{"compound": "silver hexafluoroarsenate(V)", "space_group": "R-3", "method": "r2SCAN", "rate of change of the top mode's frequency with pressure [cm-1/GPa]": 7.0, "−d ln ω_max/d ln V": 0.17, "lowest mode Grüneisen constant from 50 cm-1 upwards": 0.0, "bulk modulus B [GPa]": 17}
{"compound": "Ba1 P2 Rh2", "space_group": "I4/mmm", "method": "r2SCAN", "rate of change of the top mode's frequency with pressure [cm-1/GPa]": 4.5, "−d ln ω_max/d ln V": 1.09, "lowest mode Grüneisen constant from 50 cm-1 upwards": 1.0, "bulk modulus B [GPa]": 91}
{"compound": "Mn1 Si1 Zr1", "space_group": "Pnma", "method": "r2SCAN", "rate of change of the top mode's frequency with pressure [cm-1/GPa]": 4.5, "−d ln ω_max/d ln V": 1.49, "lowest mode Grüneisen constant from 50 cm-1 upwards": 0.2, "bulk modulus B [GPa]": 127}
{"compound": "HfRh3", "space_group": "Pm-3m", "method": "r2SCAN", "rate of change of the top mode's frequency with pressure [cm-1/GPa]": 2.3, "−d ln ω_max/d ln V": 2.66, "lowest mode Grüneisen constant from 50 cm-1 upwards": 2.19, "bulk modulus B [GPa]": 239}
{"compound": "defect chalcopyrite manganese selenogallate", "expt.": "bulk modulus = 44 GPa (low-pressure tetragonal phase, high-pressure X-ray diffraction)", "method": "r2SCAN", "rate of change of the top mode's frequency with pressure [cm-1/GPa]": 6.9, "−d ln ω_max/d ln V": 1.08, "lowest mode Grüneisen constant from 50 cm-1 upwards": 0.0, "bulk modulus B [GPa]": 39}